Computed values

* ML SnSe supported on TaS<sub>2</sub>: r2SCAN+rVV10 with HSE06 band edges (remark: this method failed a lab check: a barrier's change between two contacts, against spectra) n-type Schottky barrier height 1.55 eV, p-type Schottky barrier height -0.00712 eV
* LaInGeS4 [P21], Zr on La's site: HSE06 (-/+) level relative to the valence band maximum 1.33 eV, (-/+) level's depth below the conduction band minimum 0.85 eV
* RbK2TiBr6 [P1]: HSE06 calculated minimum direct band gap 2.75 eV
* Sr<sub>3</sub>Mg<sub>2</sub>Cu<sub>2</sub>As<sub>4</sub> [P-3m1, #164], substitutional C on the As site, 2d position, fractional coordinates 1/3, 2/3, 0.61: HSE06 (-/0) level relative to the valence band maximum 0.02 eV, (-/0) level's depth below the conduction band minimum 0.98 eV
* CaAgIn6 [Cmmm]: r²SCAN Ca-3d N(E<sub>F</sub>) per eV per Ca atom 0.34, Ag-4d N(E<sub>F</sub>) per eV per Ag atom 0.042, In-5s N(E<sub>F</sub>) per eV per In atom 0.097, In-5p N(E<sub>F</sub>) per eV per In atom 0.31
* Sc<sub>2</sub>RhSn<sub>6</sub> [Cmmm, #65]: r²SCAN ΔH<sub>f</sub> -0.43 eV/atom
* NbMoN<sub>2</sub> [P-6m2, #187]: optB88-vdW C13 193.4 GPa, C33 695.6 GPa, C44 150.7 GPa, Poisson's ratio from the Hill-averaged bulk and shear moduli 0.263, polycrystalline longitudinal sound velocity 8.221 km s⁻¹, isotropic aggregate V<sub>S</sub> 4.660 km s⁻¹
* 3R-MoS2 [R3m]: LDA V/N 16.9 A^3/atom; vs experiment: volume 17.73 Å³/atom (diffraction)
* C<sub>11</sub>H<sub>12</sub>Br<sub>2</sub>N<sub>2</sub>Pd [P-1, #2]: r2SCAN+rVV10 E(VB) − E(VB−1) 0.09 eV
* KCrP<sub>2</sub>O<sub>5</sub>S<sub>2</sub> [C2, #5]: r²SCAN total magnetic moment per atom 0.27 μ_B/atom
* AcScPuO6 [P-31c]: r2SCAN+U energy separation between the spin-up and spin-down valence band maxima 0.76 eV, opposite-spin conduction band edge above the CBM 0.71 eV
* Ca<sub>3</sub>Ge<sub>2</sub>P<sub>4</sub> [P2<sub>1</sub>/c, #14]: r2SCAN with spin–orbit coupling (remark: The undoped crystal's own electrons and holes change the coefficient by 10 μV/K or more up to 10¹⁸ per cm³ at 900 K, and the second set's often at heavier doping and lower temperature too. Those values hang on the gap, and on giving electrons and holes the same relaxation time. r2SCAN usually makes a gap too narrow. HSE06 gives these bands a gap of 1.37 eV) intrinsic σ/τ along the most conductive axis at 600 K 0.00051 ×10¹⁸ per Ω m s, intrinsic σ/τ along the most conductive axis at 900 K 0.023 ×10¹⁸ per Ω m s, second-largest principal value of intrinsic σ/τ at 600 K 0.00033 ×10¹⁸ per Ω m s, second-largest principal value of intrinsic σ/τ at 900 K 0.015 ×10¹⁸ per Ω m s, σ/τ (no doping, third principal direction, T = 600 K) 0.00027 ×10¹⁸ per Ω m s, σ/τ (no doping, third principal direction, T = 900 K) 0.011 ×10¹⁸ per Ω m s